Crystal, Symmetry, System, experiment, Theory, Result
ZrO2 (zirconium oxide), Pnma, 600 K, -, r²SCAN, lattice thermal conductivity along the a axis 5.8 W/mK; phonon thermal conductivity along b 8.2 W/mK; c-axis lattice thermal conductivity 7.7 W/mK
SrBeF4 (strontium fluoroberyllate), P2_1/c, 300 K, -, r²SCAN, lattice thermal conductivity along the a axis 1.3 W/mK; phonon thermal conductivity along b 1.3 W/mK; c-axis lattice thermal conductivity 1.3 W/mK
Ga4Sb3As, I-42m, 300 K, "GaAs0.25Sb0.75 (alloy, F-43m): thermal conductivity 5.8 W/(m K) (ceramic, 300 K, total, hot pressed)", r2SCAN+rVV10, lattice thermal conductivity along the a axis 23 W/mK; phonon thermal conductivity along b 23 W/mK; c-axis lattice thermal conductivity 20 W/mK
YCrTiO5, Pbam, 300 K, -, r2SCAN+U, lattice thermal conductivity κL 5.2 W/mK; κL (isotopically pure) 5.3 W/mK; lattice thermal conductivity at a grain size of 100 nm 3.9 W/mK; lattice thermal diffusivity 1.9 mm²/s; volumetric heat capacity at constant volume 2.70 MJ/(m³ K); heat-capacity-weighted anharmonic linewidth (% of frequency) 2.1
Cu3TaSe2S2, Cmm2, 600 K, -, r²SCAN, lattice thermal conductivity along the a axis 2.5 W/mK; phonon thermal conductivity along b 2.3 W/mK; c-axis lattice thermal conductivity 2.3 W/mK
rhombohedral LaAlO3, R-3c, at 300 K, "thermal conductivity 0.32 W/(cm K) (single crystal, substrate at superconducting YBCO bolometer operating temperature), thermal conductivity 11.5 W/(m K) (295 K, dc heated bar)", r²SCAN, lattice thermal conductivity along the a axis 9.1 W/mK; phonon thermal conductivity along b 9.1 W/mK; c-axis lattice thermal conductivity 11 W/mK
SrVSeO6, P-31c, at 300 K, -, r²SCAN, lattice thermal conductivity along the a axis 5.0 W/mK; phonon thermal conductivity along b 5.0 W/mK; c-axis lattice thermal conductivity 3.3 W/mK
PdPtF6, R-3, 600 K, -, r²SCAN, lattice thermal conductivity along the a axis 3.7 W/mK; phonon thermal conductivity along b 3.7 W/mK; c-axis lattice thermal conductivity 5.2 W/mK
BiMg2FeO6, R3, at 300 K, -, r2SCAN+U, lattice thermal conductivity κL 8.8 W/mK; κL (isotopically pure) 8.9 W/mK; lattice thermal conductivity at a grain size of 100 nm 4.5 W/mK; lattice thermal diffusivity 3.1 mm²/s; volumetric heat capacity at constant volume 2.86 MJ/(m³ K); heat-capacity-weighted anharmonic linewidth (% of frequency) 1.4
SiAs4Se8, F-43m, 300 K, -, r2SCAN+rVV10, lattice thermal conductivity κL 0.87 W/mK; κL (isotopically pure) 0.88 W/mK; lattice thermal conductivity at a grain size of 100 nm 0.73 W/mK; lattice thermal diffusivity 0.56 mm²/s; volumetric heat capacity at constant volume 1.57 MJ/(m³ K); heat-capacity-weighted anharmonic linewidth (% of frequency) 6.8
LiBaAs, P-6m2, at 600 K, -, r2SCAN+rVV10, lattice thermal conductivity along the a axis 1.7 W/mK; phonon thermal conductivity along b 1.7 W/mK; c-axis lattice thermal conductivity 1.9 W/mK
orthorhombic magnesium germanium nitride, -, 600 K, -, r²SCAN, lattice thermal conductivity along the a axis 27 W/mK; phonon thermal conductivity along b 28 W/mK; c-axis lattice thermal conductivity 29 W/mK
BiMnS2Cl, Pnma, 300 K, -, r²SCAN, lattice thermal conductivity κL 1.4 W/mK; κL (isotopically pure) 1.4 W/mK; lattice thermal conductivity at a grain size of 100 nm 1.1 W/mK; lattice thermal diffusivity 0.81 mm²/s; volumetric heat capacity at constant volume 1.72 MJ/(m³ K); heat-capacity-weighted anharmonic linewidth (% of frequency) 4.7
LiNdTi2O6, Pmc21, at 600 K, -, r²SCAN, lattice thermal conductivity along the a axis 2.8 W/mK; phonon thermal conductivity along b 2.5 W/mK; c-axis lattice thermal conductivity 2.5 W/mK
calcite-type aluminum orthoborate, R-3c, 300 K, -, r²SCAN, lattice thermal conductivity along the a axis 45 W/mK; phonon thermal conductivity along b 45 W/mK; c-axis lattice thermal conductivity 42 W/mK
BaNi(SeO4)2, R-3, 300 K, -, r2SCAN+U, lattice thermal conductivity κL 2.7 W/mK; κL (isotopically pure) 2.7 W/mK; lattice thermal conductivity at a grain size of 100 nm 2.2 W/mK; lattice thermal diffusivity 1.2 mm²/s; volumetric heat capacity at constant volume 2.26 MJ/(m³ K); heat-capacity-weighted anharmonic linewidth (% of frequency) 2.3